First-principles data

| compound | symmetry | system | theory | remark | ω_max(Γ) [cm^-1] | experiment |
|---|---|---|---|---|---|---|
| tetragonal NbIr2Co | P4/mmm | - | DFT-HSE06 | without LO-TO splitting | 240 | - |
| tetragonal Bi2O2Se | I4/mmm | at 2.5 GPa | DFT-r2SCAN | without LO-TO splitting | 449 | - |
| rhombohedral SrGa2As2 | R-3m | - | SevenNet-l3i5 (machine-learned potential) | without LO-TO splitting | 191 | - |
| tetragonal ordered RuGe0.4Si0.6 | P4/mmm | - | DFT-PBEsol | without LO-TO splitting | 450 | - |
| triclinic NaZn2(HPO4)(PO4) | P-1 | - | DFT-r2SCAN | without LO-TO splitting | 3147 | - |
| tetragonal Nb2MoZn | P4/mmm | -2.25% uniaxial strain along [110], other dimensions held | BEEF-vdW | without LO-TO splitting | 252 | - |
| monoclinic ZrV2S4 | Cm | - | MACE-MPA-0 (machine-learned potential) | without LO-TO splitting | 359 | - |
| knebelite (MnFeSiO4) | - | - | r2SCAN+U | without LO-TO splitting | 952 | - |
| tetragonal AuGaSe2 | P4_2/m | +2% biaxial strain in the (110) plane | DFT-r2SCAN | without LO-TO splitting | 279 | - |
| tetragonal VMnCd | I4mm | - | DFT-r2SCAN | without LO-TO splitting | 304 | - |
| GaV3O8 | Cm | - | PBEsol+U | has imaginary modes; without LO-TO splitting | 932 | - |
| rhombohedral Pb3MgSe4 | R-3m | - | GFN1-xTB (tight binding) | without LO-TO splitting | 210 | - |
| tetragonal PdSn6 | P4/mmm | - | SevenNet-l3i5 (machine-learned potential) | doubtful: it relaxed to a cell whose proportions differ from the given one's by over 8%; without LO-TO splitting | 121 | - |
| hexagonal PdTe | - | - | PET-OMat-S (machine-learned potential) | without LO-TO splitting | 168 | - |
| MoMn2Pt | P4/mmm | on the lattice of CrMn2Pt | DFT-PBEsol | without LO-TO splitting | 274 | - |
| tetragonal Ba3Lu2O6 | I4/mmm | - | DFT-r2SCAN | has imaginary modes; without LO-TO splitting | 579 | - |
| monoclinic RbNaAg2Se2 | C2/m | - | DFT-PBEsol | without LO-TO splitting | 278 | - |
| cubic HfRuRhGa | F-43m | - | N12 | without LO-TO splitting | 205 | - |
| 6H-ZnS | - | - | DFT-r2SCAN | without LO-TO splitting | 341 | ZnS (F-43m): highest zone-centre phonon 277 cm⁻¹ (Raman scattering at room temperature) |
| monoclinic Ba2Ca2IBr7 | Cm | - | rVV10 | without LO-TO splitting | 199 | - |
| cubic ordered Mg0.25Zn0.75Se | P-43m | on the lattice of MgZn3S4 | DFT-PBEsol | without LO-TO splitting | 376 | - |
| rhombohedral In3AlN2As2 | R3m | - | DFT-r2SCAN | without LO-TO splitting | 542 | - |
| tetragonal LiGaSiSe4 | I-4 | - | DFT-PBEsol | without LO-TO splitting | 425 | - |
| cubic MgHfPt2 | Fm-3m | - | PET-OMAD-S (machine-learned potential) | without LO-TO splitting | 269 | - |